Computed values

Task: estimate the r2SCAN shifted to the HSE06 gap result for monoclinic Cs4Nb3Si4O17 [C2/m, No. 12].
Answer: direct-transition absorption onset at α = 10 × 10⁴ cm⁻¹ 1.07 eV and ideal solar conversion efficiency of a 0.5 micron thick PV cell without phonon-assisted absorption 17.9 %

Task: estimate the r2SCAN+rVV10 result for trigonal Mg2TeSe [P3m1, No. 156] (at 300 kelvin).
Answer: third- to second-order force ratio F3/F2 in percent at classical thermal displacements 23, Γ_4ph as a percentage of Γ_total for heat-carrying phonons 17 and tunnelling contribution as a percentage of thermal conductivity 0.00

Task: estimate the r2SCAN+rVV10 result for YCu5S4 [P21/c].
Answer: net magnetic moment μ 0.0 μ_B/atom

Q: What does r2SCAN+rVV10 give for trigonal Y2Sc4Te9 [P-3c1, No. 165]?
A: The E(VB) − E(VB−1) is 0.08 eV.

Task: estimate the DFT-LDA result for tetragonal IrGa4Al [I4/mcm, No. 140] ((001) plane strained biaxially by -2.4%) (remark: doubtful: the result may owe much to the strain of another method's geometry).
Answer: N(E) within ~0.4 eV of EF 0.376 states/eV per atom

Task: estimate the HSE result for trigonal KInSiF6 [P312, No. 149].
Answer: computed Eg 5.3 eV

Experiment gives Sr3Cr2O8 (monoclinic, orbitally ordered, C2/c) a saturation moment per atom of 0.1515 μB (single crystal, in a saturating field, 1.5 K, pulsed high-field magnetisation).
Q: What does r2SCAN with spin–orbit coupling give for triclinic Sr3Cr2O8 [P1, No. 1]?
A: The spin-only saturation magnetization μ₀M_s is 0.13 T.

Task: estimate the r²SCAN result for hexagonal Hf6MnIn2 [P-62m, No. 189].
Answer: principal component of the electric field gradient at the manganese site 8.53 ×10²¹ V/m², η of the EFG at Mn 0.00, unsigned quadrupole coupling constant (QCC) of Mn 68.0 MHz, highest Mn NQR frequency 20.4 MHz, principal component of the electric field gradient at the indium site 17.2 ×10²¹ V/m² and η of the EFG at In 0.02

Task: estimate the r²SCAN result for CaAgTaS4 [Cmcm].
Answer: computed largest energy gap near the Fermi level 2.116 eV and computed occupied-unoccupied gap 2.116 eV

Task: estimate the r2SCAN with spin–orbit coupling result for electrons in the conduction band of monoclinic AgScV2O7 [C2, No. 5].
Answer: thermoelectric power at 600 K and a carrier density of 1e+18 cm⁻³ -785 μV K⁻¹, thermoelectric power at 600 K and a carrier density of 1e+19 cm⁻³ -587 μV K⁻¹, thermoelectric power at 600 K and a carrier density of 1e+20 cm⁻³ -389 μV K⁻¹ and thermoelectric power at 600 K and a carrier density of 1e+21 cm⁻³ -198 μV K⁻¹

Q: What does HSE give for SnGeSi4 [I-4m2] (+3.6% shear strain between [110] and [001])?
A: The computed Eg is 0.8 eV.

Task: estimate the evGW0@r2SCAN result for monoclinic Sb7O5F11 [C2, No. 5].
Answer: computed Eg 5.7 eV

Q: What does r²SCAN give for TaIrGa [P-62m]?
A: The absorptive part of the interband relative permittivity at 3 eV is 25 and the absorptive part of the interband relative permittivity at 5 eV is 15.

Task: estimate the r²SCAN result for orthorhombic Sc5MgAg6 [Immm, No. 71].
Answer: computed Eg 0.0 eV

Task: estimate the r²SCAN result for hexagonal Hf4GaC2Te [P-6m2, No. 187].
Answer: N(E) within ~0.2 eV of EF 0.205 states/eV per atom

Task: estimate the r2SCAN+rVV10 result for CrTi2S6 [C2/m].
Answer: exfoliation energy per unit area 19.1 meV/Å^2, layer exfoliation energy (ΔE_exf) 62 meV per atom, exfoliation energy from a more stable stacking 21.8 meV/Å^2, single-layer electronic density of states at the Fermi energy 0.18 per eV per atom and work function of the layer 6.56 eV